Computed values

Task: estimate the r²SCAN result for Zn-site Ru in wurtzite-derived ZnSiN2 (x_Ru = 25%).
Answer: calculated width of the largest electronic gap close to E_F 0.735 eV and calculated electronic gap between occupied and empty levels 0.000 eV

Q: What does PBE0 give for Sr-site Zr in cubic double perovskite Sr2AlNbO6 (on 1 of 8 sublattice sites)?
A: The calculated width of the largest electronic gap close to E_F is 2.956 eV and the calculated electronic gap between occupied and empty levels is 2.303 eV.

Task: estimate the PBE0 result for Pb substituting for Sc (site 2 of 2) in YScO3 [R3] (1 in 8).
Answer: calculated width of the largest electronic gap close to E_F 3.208 eV, calculated electronic gap between occupied and empty levels 2.019 eV, net μ_spin per cell 1 μB and largest single-site spin moment (m_max) 0.188 μB
Measurements on YScO3 (amorphous) find a band gap of 6.0 eV (film).

Q: What does GAM give for a neutral Hg-on-Cd antisite defect (site 4 of 4) in MgCd4Hg3S8 [P3m1] (supercell size: 48 atoms)?
A: The calculated width of the largest electronic gap close to E_F is 0.791 eV and the calculated electronic gap between occupied and empty levels is 0.791 eV.

Q: What does TASK give for B substituting for Si (site 11 of 11) in Ge5Si11 [Cm] (1 in 22)?
A: The calculated width of the largest electronic gap close to E_F is 0.818 eV and the calculated electronic gap between occupied and empty levels is 0.000 eV.

Q: What does HSE06 give for Y-site Ti in perovskite YGaO3 (on 1 of 8 sublattice sites)?
A: The calculated width of the largest electronic gap close to E_F is 3.124 eV, the calculated electronic gap between occupied and empty levels is 3.124 eV, the net μ_spin per cell is 1 μB and the largest single-site spin moment (m_max) is 0.822 μB.

Q: What does PBEsol give for Ga-site Fe (next to 4 N) in Ga5AlN4P2 [R3] (on 1 of 10 sublattice sites) (remark: doubtful)?
A: The calculated width of the largest electronic gap close to E_F is 0.257 eV.

Task: estimate the r2SCANh result for β-BeO.
Answer: calculated width of the largest electronic gap close to E_F 9.015 eV and calculated electronic gap between occupied and empty levels 9.015 eV
As measured, BeO (wurtzite, P63mc) has a band gap of 10.6 eV.

Task: estimate the r²SCAN result for Hg-site Ag in RbNaHg2Br6 [R-3] (on 1 of 8 sublattice sites).
Answer: calculated width of the largest electronic gap close to E_F 2.171 eV and calculated electronic gap between occupied and empty levels 0.000 eV

Task: estimate the r2SCAN+rVV10 result for Cd-site Tl in a sheet of CdBr2 (on 1 of 12 sublattice sites).
Answer: calculated width of the largest electronic gap close to E_F 2.306 eV and calculated electronic gap between occupied and empty levels 0.367 eV

Task: estimate the LDA result for a neutral vacant O site (next to 1 Al, 2 Ga and 1 Mg) in MgZnGa2Al2O8 [Imm2] (supercell size: 28 atoms).
Answer: calculated width of the largest electronic gap close to E_F 1.931 eV and calculated electronic gap between occupied and empty levels 1.931 eV

Q: What does PBEsol give for Rb-site K in Rb2AsH [Cmcm] (on 1 of 16 sublattice sites)?
A: The calculated width of the largest electronic gap close to E_F is 0.844 eV and the calculated electronic gap between occupied and empty levels is 0.844 eV.

Task: estimate the N12 result for CaBi2O6 [P-31m].
Answer: calculated width of the largest electronic gap close to E_F 1.216 eV and calculated electronic gap between occupied and empty levels 1.216 eV

Task: estimate the HSE06 result for a neutral Li interstitial in ZnCrPO5 [P-1] (32-atom cell).
Answer: calculated width of the largest electronic gap close to E_F 1.510 eV, calculated electronic gap between occupied and empty levels 0.565 eV, net μ_spin per cell 1 μB and largest single-site spin moment (m_max) 3.207 μB

Task: estimate the DD-r2SCANH result for Cd substituting for Ti in Sn2TiO4 [P42/mbc] (1 in 4).
Answer: calculated width of the largest electronic gap close to E_F 1.456 eV and largest single-site spin moment (m_max) 0.000 μB
Experimentally, Sn2TiO4 (P42/mbc) has an optical gap of 1.5 eV (roughly, the onset of the photovoltage, at an unstated temperature, by surface photovoltage spectroscopy, on a powder).

Task: estimate the PBEsol result for a neutral vacant Se site (4-fold site) in a sheet of YHSe2 (supercell size: 32 atoms).
Answer: calculated width of the largest electronic gap close to E_F 1.412 eV and calculated electronic gap between occupied and empty levels 0.000 eV